compound; space group; case; method; net magnetization [Bohr magnetons per atom]; expt.
IrNi2CoSc4; R-3m, No. 166; -; r2SCAN; 0.23; -
ZnEu2BaO5; Pnma, No. 62; -; r²SCAN+D4; 1.33; -
AgBa3N; Pm-3m, No. 221; -; PBEsol; 0.00; -
Pd6Mg2La3; Im-3m, No. 229; -; r2SCAN; 0.11; -
NbSnBaN3; C2, No. 5; -; r2SCAN; 0.00; -
MoC; P4_2mc, No. 105; -; r2SCAN; 0.00; -
CoCu5Al; R3m; (11-20) surface, 6.4 Å film; r²SCAN+rVV10; 0.27; -
CrCa2SbO6; P2_1/c, No. 14; -; r²SCAN+U; 0.30; saturation moment per atom 0.235 μB (polycrystal, 2 K, magnetization)